Compound	Symmetry	Case	observed	Theory	Volume per atom [Å³/atom]
MnP-type WP	Pnma	-	volume = 14.39 Å³/atom (diffraction)	PBEsol	14
Cu₂HgGeS₂Te₂	Fmm2	-	-	r²SCAN-L	24
Hf₂ZrVN₄	P-6m2	-	-	PBEsol	11
La₄Pd₃Rh	P-1	-1% (001) biaxial strain	-	PBEsol	24
Zr2PtS6	P-3m1	-	-	rev-vdW-DF2	21
K₂MnH₆	Fm-3m	-	-	SevenNet-0 (machine-learned potential)	14
La4AuTe3	Pm-3m	-	-	r2SCAN	33
Y₂Ge₃N₄O₃	P-42₁m	-	-	HSE06	13
CuNiFeS₄	Imma	-	-	r²SCAN+rVV10	15
rutile GeO2	P42/mnm	+1% uniaxial strain along [100]	unstrained GeO2 (P42/mnm): volume = 9.26 Å³/atom (diffraction)	PET-OMat-S (machine-learned potential)	10
Co₀.₅Fe₁.₅B	I4/mcm	randomly substituted solid solution	-	r2SCAN	9
Li₅Ag	P-62m	-	-	HISS+SOC	19
Sc₅CoIn₂	Pbam	-	-	r2SCAN	21
Fe₂RhO₆	P4₂/mnm	-	-	r²SCAN+U	10
Li₆CuF₈	I4/mmm	-	-	r2SCAN	9
PbO	P4/nmm	-	volume = 19.63 Å³/atom (78 K, diffraction)	r²SCAN+U	21
GaAlPAs	R3m	ε_[0001] = -1%, uniaxial	-	HSE06	21
PdZnAs	F-43m	-	-	LDA	17
Ta₄Co₅Sb₅	I-4	-	-	r2SCAN	18
Ba₂CuZn₃Ga₄	P-4m2	-	-	r2SCAN	22
Rb₅Np₂Cl₁₂	P-1	-	-	r²SCAN+U	33
Cd2Sn3O8	C2/m	at 4.5 GPa	-	SevenNet-0 (machine-learned potential)	14
La3RhGa3Si2	P-62m	-	-	r2SCAN	22
Y2S2Se	Immm	-	-	PBEsol	27
C6H6Br3N	P21/m	-	volume = 14.00 Å³/atom (133 K, diffraction)	r²SCAN+rVV10	14
Cd2SeTe	P3m1	-	-	HSE06	32
Y₈Pt	P-62m	-	-	r2SCAN	30
HfV₂Rh₉	P-3m1	+1.6% (0001) biaxial strain	-	PBEsol	14
Mg₃Zn₄	P6₃/m	-	-	r2SCAN	17
Rb₄Al₂S₅	Pna2₁	-	-	r²SCAN+rVV10	29
CsRb2SbCl6	R3	-	-	r²SCAN+rVV10	37
Si3O4	P2	-	-	r2SCAN	14